DFT results

- Sr3CaO4 (space group I4/mmm, #139): r²SCAN lattice contribution to the thermal conductivity along a at room temperature (Boltzmann transport, r2SCAN functional) 6.68 W/(m K), κ_ph(300 K) parallel to b from the Peierls–Boltzmann equation at the r²SCAN level 6.68 W/(m K), lattice thermal conductivity κ_L in the c direction at room temperature from the phonon BTE with the r2SCAN functional 6.31 W/(m K), Λ at κ_cum/κ_L = 0.5 (r2SCAN phonon BTE, 300 K) 157.1 nm, isotopically pure average lattice thermal conductivity at room temperature (r2SCAN, BTE) 6.56 W/(m K), r2SCAN BTE 4ph share of heat-carrying phonon scattering at room temperature 15.5 %
- Ca(N3)2 (space group Fddd, #70): r²SCAN lattice contribution to the thermal conductivity along a at room temperature (Boltzmann transport, r2SCAN functional) 2.75 W/(m K), κ_ph(300 K) parallel to b from the Peierls–Boltzmann equation at the r²SCAN level 2.87 W/(m K), lattice thermal conductivity κ_L in the c direction at room temperature from the phonon BTE with the r2SCAN functional 1.77 W/(m K), Λ at κ_cum/κ_L = 0.5 (r2SCAN phonon BTE, 300 K) 5.9 nm, isotopically pure average lattice thermal conductivity at room temperature (r2SCAN, BTE) 2.46 W/(m K), r2SCAN BTE 4ph share of heat-carrying phonon scattering at room temperature 32.0 %
- Zn3WN4 (space group Pmn2_1, #31): r²SCAN lattice contribution to the thermal conductivity along a at room temperature (Boltzmann transport, r2SCAN functional) 36.89 W/(m K), κ_ph(300 K) parallel to b from the Peierls–Boltzmann equation at the r²SCAN level 33.02 W/(m K), lattice thermal conductivity κ_L in the c direction at room temperature from the phonon BTE with the r2SCAN functional 41.08 W/(m K), Λ at κ_cum/κ_L = 0.5 (r2SCAN phonon BTE, 300 K) 208.7 nm, isotopically pure average lattice thermal conductivity at room temperature (r2SCAN, BTE) 41.97 W/(m K), r2SCAN BTE 4ph share of heat-carrying phonon scattering at room temperature 8.5 %
- YAl7N8 (space group Cm, #8): r²SCAN lattice contribution to the thermal conductivity along a at room temperature (Boltzmann transport, r2SCAN functional) 39.45 W/(m K), κ_ph(300 K) parallel to b from the Peierls–Boltzmann equation at the r²SCAN level 42.90 W/(m K), lattice thermal conductivity κ_L in the c direction at room temperature from the phonon BTE with the r2SCAN functional 40.85 W/(m K), Λ at κ_cum/κ_L = 0.5 (r2SCAN phonon BTE, 300 K) 123.3 nm, isotopically pure average lattice thermal conductivity at room temperature (r2SCAN, BTE) 41.02 W/(m K), r2SCAN BTE 4ph share of heat-carrying phonon scattering at room temperature 2.0 %
- TiNb3O6 (space group R-3): r²SCAN lattice contribution to the thermal conductivity along a at room temperature (Boltzmann transport, r2SCAN functional) 10.96 W/(m K), κ_ph(300 K) parallel to b from the Peierls–Boltzmann equation at the r²SCAN level 10.96 W/(m K), lattice thermal conductivity κ_L in the c direction at room temperature from the phonon BTE with the r2SCAN functional 13.00 W/(m K), Λ at κ_cum/κ_L = 0.5 (r2SCAN phonon BTE, 300 K) 103.5 nm, isotopically pure average lattice thermal conductivity at room temperature (r2SCAN, BTE) 11.66 W/(m K), r2SCAN BTE 4ph share of heat-carrying phonon scattering at room temperature 2.7 %
- skutterudite Ge3Ir2Se3: r²SCAN lattice contribution to the thermal conductivity along a at room temperature (Boltzmann transport, r2SCAN functional) 9.95 W/(m K), κ_ph(300 K) parallel to b from the Peierls–Boltzmann equation at the r²SCAN level 9.95 W/(m K), lattice thermal conductivity κ_L in the c direction at room temperature from the phonon BTE with the r2SCAN functional 9.37 W/(m K), Λ at κ_cum/κ_L = 0.5 (r2SCAN phonon BTE, 300 K) 119.2 nm, isotopically pure average lattice thermal conductivity at room temperature (r2SCAN, BTE) 10.02 W/(m K), r2SCAN BTE 4ph share of heat-carrying phonon scattering at room temperature 2.2 %
- Rb3Ta(O2)4 (space group I-42m): r²SCAN lattice contribution to the thermal conductivity along a at room temperature (Boltzmann transport, r2SCAN functional) 0.80 W/(m K), κ_ph(300 K) parallel to b from the Peierls–Boltzmann equation at the r²SCAN level 0.80 W/(m K), lattice thermal conductivity κ_L in the c direction at room temperature from the phonon BTE with the r2SCAN functional 0.72 W/(m K), Λ at κ_cum/κ_L = 0.5 (r2SCAN phonon BTE, 300 K) 4.8 nm, isotopically pure average lattice thermal conductivity at room temperature (r2SCAN, BTE) 0.77 W/(m K), r2SCAN BTE 4ph share of heat-carrying phonon scattering at room temperature 28.6 %
- Sc2S3 (space group Fddd, #70): r²SCAN+rVV10 lattice contribution to the thermal conductivity along a at room temperature (Boltzmann transport, r2SCAN functional) 6.10 W/(m K), κ_ph(300 K) parallel to b from the Peierls–Boltzmann equation at the r²SCAN level 5.88 W/(m K), lattice thermal conductivity κ_L in the c direction at room temperature from the phonon BTE with the r2SCAN functional 5.65 W/(m K), Λ at κ_cum/κ_L = 0.5 (r2SCAN phonon BTE, 300 K) 61.9 nm, isotopically pure average lattice thermal conductivity at room temperature (r2SCAN, BTE) 5.90 W/(m K), r2SCAN BTE 4ph share of heat-carrying phonon scattering at room temperature 3.5 %
- LaSbO4 (space group P2_1/c, #14): r²SCAN lattice contribution to the thermal conductivity along a at room temperature (Boltzmann transport, r2SCAN functional) 3.08 W/(m K), κ_ph(300 K) parallel to b from the Peierls–Boltzmann equation at the r²SCAN level 4.81 W/(m K), lattice thermal conductivity κ_L in the c direction at room temperature from the phonon BTE with the r2SCAN functional 5.20 W/(m K), Λ at κ_cum/κ_L = 0.5 (r2SCAN phonon BTE, 300 K) 36.2 nm, isotopically pure average lattice thermal conductivity at room temperature (r2SCAN, BTE) 4.38 W/(m K), r2SCAN BTE 4ph share of heat-carrying phonon scattering at room temperature 8.9 %
- Ni2FeSbO6 (space group R3, #146): r²SCAN (remark: without scattering by spins) lattice contribution to the thermal conductivity along a at room temperature (Boltzmann transport, r2SCAN functional) 12.60 W/(m K), κ_ph(300 K) parallel to b from the Peierls–Boltzmann equation at the r²SCAN level 12.60 W/(m K), lattice thermal conductivity κ_L in the c direction at room temperature from the phonon BTE with the r2SCAN functional 12.38 W/(m K), isotopically pure average lattice thermal conductivity at room temperature (r2SCAN, BTE) 12.63 W/(m K), r2SCAN Boltzmann-transport lattice thermal conductivity κ_l along the best-conducting direction at room temperature 12.60 W/(m K)
- In2GeSe (space group I-42d, #122): r²SCAN lattice contribution to the thermal conductivity along a at room temperature (Boltzmann transport, r2SCAN functional) 6.16 W/(m K), κ_ph(300 K) parallel to b from the Peierls–Boltzmann equation at the r²SCAN level 6.16 W/(m K), lattice thermal conductivity κ_L in the c direction at room temperature from the phonon BTE with the r2SCAN functional 5.99 W/(m K), Λ at κ_cum/κ_L = 0.5 (r2SCAN phonon BTE, 300 K) 110.2 nm, isotopically pure average lattice thermal conductivity at room temperature (r2SCAN, BTE) 6.16 W/(m K), r2SCAN BTE 4ph share of heat-carrying phonon scattering at room temperature 17.3 %
- tetragonal PdS: r²SCAN lattice contribution to the thermal conductivity along a at room temperature (Boltzmann transport, r2SCAN functional) 24.29 W/(m K), κ_ph(300 K) parallel to b from the Peierls–Boltzmann equation at the r²SCAN level 24.29 W/(m K), lattice thermal conductivity κ_L in the c direction at room temperature from the phonon BTE with the r2SCAN functional 18.49 W/(m K), Λ at κ_cum/κ_L = 0.5 (r2SCAN phonon BTE, 300 K) 149.5 nm, isotopically pure average lattice thermal conductivity at room temperature (r2SCAN, BTE) 24.67 W/(m K), r2SCAN BTE 4ph share of heat-carrying phonon scattering at room temperature 12.4 %
- Ru2TiGe (space group P63/mmc): r²SCAN+rVV10 (remark: without scattering by electrons; metallic, and in good metals electrons carry most of the heat; the lattice part leaves out scattering by electrons, so may be too high) lattice contribution to the thermal conductivity along a at room temperature (Boltzmann transport, r2SCAN functional) 2.83 W/(m K), κ_ph(300 K) parallel to b from the Peierls–Boltzmann equation at the r²SCAN level 2.83 W/(m K), lattice thermal conductivity κ_L in the c direction at room temperature from the phonon BTE with the r2SCAN functional 3.50 W/(m K), isotopically pure average lattice thermal conductivity at room temperature (r2SCAN, BTE) 3.09 W/(m K), r2SCAN Boltzmann-transport lattice thermal conductivity κ_l along the best-conducting direction at room temperature 3.50 W/(m K) [expt.: Ru2TiGe (Fm-3m): thermal conductivity 11.2 W/(m K) (polycrystal, 300 K, less the electrons' part, PPMS thermal transport)]
- α-As2Te3 (space group C2/m): r²SCAN+rVV10 lattice contribution to the thermal conductivity along a at room temperature (Boltzmann transport, r2SCAN functional) 0.57 W/(m K), κ_ph(300 K) parallel to b from the Peierls–Boltzmann equation at the r²SCAN level 2.12 W/(m K), lattice thermal conductivity κ_L in the c direction at room temperature from the phonon BTE with the r2SCAN functional 0.93 W/(m K), Λ at κ_cum/κ_L = 0.5 (r2SCAN phonon BTE, 300 K) 9.5 nm, isotopically pure average lattice thermal conductivity at room temperature (r2SCAN, BTE) 1.21 W/(m K), r2SCAN BTE 4ph share of heat-carrying phonon scattering at room temperature 10.2 % [expt.: thermal conductivity 2.5 W/(m K) (298 K)]
- Sr3GeO (space group Pnma): r²SCAN lattice contribution to the thermal conductivity along a at room temperature (Boltzmann transport, r2SCAN functional) 1.94 W/(m K), κ_ph(300 K) parallel to b from the Peierls–Boltzmann equation at the r²SCAN level 2.00 W/(m K), lattice thermal conductivity κ_L in the c direction at room temperature from the phonon BTE with the r2SCAN functional 2.10 W/(m K), Λ at κ_cum/κ_L = 0.5 (r2SCAN phonon BTE, 300 K) 9.7 nm, isotopically pure average lattice thermal conductivity at room temperature (r2SCAN, BTE) 2.03 W/(m K), r2SCAN BTE 4ph share of heat-carrying phonon scattering at room temperature 11.9 %
- hexagonal ZnTe (space group P6_3mc, #186): r²SCAN lattice contribution to the thermal conductivity along a at room temperature (Boltzmann transport, r2SCAN functional) 15.67 W/(m K), κ_ph(300 K) parallel to b from the Peierls–Boltzmann equation at the r²SCAN level 15.67 W/(m K), lattice thermal conductivity κ_L in the c direction at room temperature from the phonon BTE with the r2SCAN functional 16.20 W/(m K), Λ at κ_cum/κ_L = 0.5 (r2SCAN phonon BTE, 300 K) 286.2 nm, isotopically pure average lattice thermal conductivity at room temperature (r2SCAN, BTE) 16.42 W/(m K), r2SCAN BTE 4ph share of heat-carrying phonon scattering at room temperature 19.0 % [expt.: ZnTe (F-43m): thermal conductivity 0.18 W/(cm K) (300 K, lattice part); ZnTe (cubic, F-43m): thermal conductivity 0.18 W/(cm K) (300 K)]
- BiNbO4 (space group Pnna, #52): r²SCAN lattice contribution to the thermal conductivity along a at room temperature (Boltzmann transport, r2SCAN functional) 3.09 W/(m K), κ_ph(300 K) parallel to b from the Peierls–Boltzmann equation at the r²SCAN level 2.52 W/(m K), lattice thermal conductivity κ_L in the c direction at room temperature from the phonon BTE with the r2SCAN functional 2.11 W/(m K), Λ at κ_cum/κ_L = 0.5 (r2SCAN phonon BTE, 300 K) 6.0 nm, isotopically pure average lattice thermal conductivity at room temperature (r2SCAN, BTE) 2.58 W/(m K), r2SCAN BTE 4ph share of heat-carrying phonon scattering at room temperature 14.9 %
- CdInAlSe4 (space group I-4): r²SCAN+rVV10 lattice contribution to the thermal conductivity along a at room temperature (Boltzmann transport, r2SCAN functional) 3.83 W/(m K), κ_ph(300 K) parallel to b from the Peierls–Boltzmann equation at the r²SCAN level 3.83 W/(m K), lattice thermal conductivity κ_L in the c direction at room temperature from the phonon BTE with the r2SCAN functional 4.81 W/(m K), Λ at κ_cum/κ_L = 0.5 (r2SCAN phonon BTE, 300 K) 85.6 nm, isotopically pure average lattice thermal conductivity at room temperature (r2SCAN, BTE) 4.22 W/(m K), r2SCAN BTE 4ph share of heat-carrying phonon scattering at room temperature 11.5 %
- ZnBe3Se4 (space group R3m, #160): r²SCAN lattice contribution to the thermal conductivity along a at room temperature (Boltzmann transport, r2SCAN functional) 31.85 W/(m K), κ_ph(300 K) parallel to b from the Peierls–Boltzmann equation at the r²SCAN level 31.85 W/(m K), lattice thermal conductivity κ_L in the c direction at room temperature from the phonon BTE with the r2SCAN functional 18.28 W/(m K), Λ at κ_cum/κ_L = 0.5 (r2SCAN phonon BTE, 300 K) 100.0 nm, isotopically pure average lattice thermal conductivity at room temperature (r2SCAN, BTE) 32.24 W/(m K), r2SCAN BTE 4ph share of heat-carrying phonon scattering at room temperature 8.5 %
- AgAlGeSe4 (space group I-4, #82): r²SCAN lattice contribution to the thermal conductivity along a at room temperature (Boltzmann transport, r2SCAN functional) 2.02 W/(m K), κ_ph(300 K) parallel to b from the Peierls–Boltzmann equation at the r²SCAN level 2.02 W/(m K), lattice thermal conductivity κ_L in the c direction at room temperature from the phonon BTE with the r2SCAN functional 2.04 W/(m K), Λ at κ_cum/κ_L = 0.5 (r2SCAN phonon BTE, 300 K) 63.4 nm, isotopically pure average lattice thermal conductivity at room temperature (r2SCAN, BTE) 2.04 W/(m K), r2SCAN BTE 4ph share of heat-carrying phonon scattering at room temperature 15.5 %
- HgZn3Te4 (space group Pmn2_1, #31): r²SCAN lattice contribution to the thermal conductivity along a at room temperature (Boltzmann transport, r2SCAN functional) 2.54 W/(m K), κ_ph(300 K) parallel to b from the Peierls–Boltzmann equation at the r²SCAN level 2.13 W/(m K), lattice thermal conductivity κ_L in the c direction at room temperature from the phonon BTE with the r2SCAN functional 2.95 W/(m K), Λ at κ_cum/κ_L = 0.5 (r2SCAN phonon BTE, 300 K) 103.8 nm, isotopically pure average lattice thermal conductivity at room temperature (r2SCAN, BTE) 2.57 W/(m K), r2SCAN BTE 4ph share of heat-carrying phonon scattering at room temperature 20.1 %
- AuPO4 (space group C2/c, #15): r²SCAN lattice contribution to the thermal conductivity along a at room temperature (Boltzmann transport, r2SCAN functional) 16.41 W/(m K), κ_ph(300 K) parallel to b from the Peierls–Boltzmann equation at the r²SCAN level 5.49 W/(m K), lattice thermal conductivity κ_L in the c direction at room temperature from the phonon BTE with the r2SCAN functional 14.48 W/(m K), Λ at κ_cum/κ_L = 0.5 (r2SCAN phonon BTE, 300 K) 68.8 nm, isotopically pure average lattice thermal conductivity at room temperature (r2SCAN, BTE) 11.95 W/(m K), r2SCAN BTE 4ph share of heat-carrying phonon scattering at room temperature 21.7 %
- YAuS2 (space group P63/mmc): r²SCAN lattice contribution to the thermal conductivity along a at room temperature (Boltzmann transport, r2SCAN functional) 3.95 W/(m K), κ_ph(300 K) parallel to b from the Peierls–Boltzmann equation at the r²SCAN level 3.95 W/(m K), lattice thermal conductivity κ_L in the c direction at room temperature from the phonon BTE with the r2SCAN functional 4.87 W/(m K), Λ at κ_cum/κ_L = 0.5 (r2SCAN phonon BTE, 300 K) 33.8 nm, isotopically pure average lattice thermal conductivity at room temperature (r2SCAN, BTE) 4.27 W/(m K), r2SCAN BTE 4ph share of heat-carrying phonon scattering at room temperature 15.2 %
- ScAl3N4 (space group Amm2): r²SCAN lattice contribution to the thermal conductivity along a at room temperature (Boltzmann transport, r2SCAN functional) 117.52 W/(m K), κ_ph(300 K) parallel to b from the Peierls–Boltzmann equation at the r²SCAN level 71.95 W/(m K), lattice thermal conductivity κ_L in the c direction at room temperature from the phonon BTE with the r2SCAN functional 70.25 W/(m K), Λ at κ_cum/κ_L = 0.5 (r2SCAN phonon BTE, 300 K) 88.2 nm, isotopically pure average lattice thermal conductivity at room temperature (r2SCAN, BTE) 86.63 W/(m K), r2SCAN BTE 4ph share of heat-carrying phonon scattering at room temperature 2.0 %
- CaBi2O6 (space group P-31m, #162): r²SCAN lattice contribution to the thermal conductivity along a at room temperature (Boltzmann transport, r2SCAN functional) 8.25 W/(m K), κ_ph(300 K) parallel to b from the Peierls–Boltzmann equation at the r²SCAN level 8.25 W/(m K), lattice thermal conductivity κ_L in the c direction at room temperature from the phonon BTE with the r2SCAN functional 3.74 W/(m K), Λ at κ_cum/κ_L = 0.5 (r2SCAN phonon BTE, 300 K) 35.4 nm, isotopically pure average lattice thermal conductivity at room temperature (r2SCAN, BTE) 6.77 W/(m K), r2SCAN BTE 4ph share of heat-carrying phonon scattering at room temperature 4.3 %
- RhAs2 (space group P2_1/c, #14): r²SCAN lattice contribution to the thermal conductivity along a at room temperature (Boltzmann transport, r2SCAN functional) 27.23 W/(m K), κ_ph(300 K) parallel to b from the Peierls–Boltzmann equation at the r²SCAN level 30.57 W/(m K), lattice thermal conductivity κ_L in the c direction at room temperature from the phonon BTE with the r2SCAN functional 29.48 W/(m K), Λ at κ_cum/κ_L = 0.5 (r2SCAN phonon BTE, 300 K) 80.8 nm, isotopically pure average lattice thermal conductivity at room temperature (r2SCAN, BTE) 28.54 W/(m K), r2SCAN BTE 4ph share of heat-carrying phonon scattering at room temperature 4.8 %
- Ag2HgGeTe4 (space group I-4, #82): r²SCAN+rVV10 lattice contribution to the thermal conductivity along a at room temperature (Boltzmann transport, r2SCAN functional) 0.45 W/(m K), κ_ph(300 K) parallel to b from the Peierls–Boltzmann equation at the r²SCAN level 0.45 W/(m K), lattice thermal conductivity κ_L in the c direction at room temperature from the phonon BTE with the r2SCAN functional 0.32 W/(m K), Λ at κ_cum/κ_L = 0.5 (r2SCAN phonon BTE, 300 K) 5.4 nm, isotopically pure average lattice thermal conductivity at room temperature (r2SCAN, BTE) 0.41 W/(m K), r2SCAN BTE 4ph share of heat-carrying phonon scattering at room temperature 31.8 %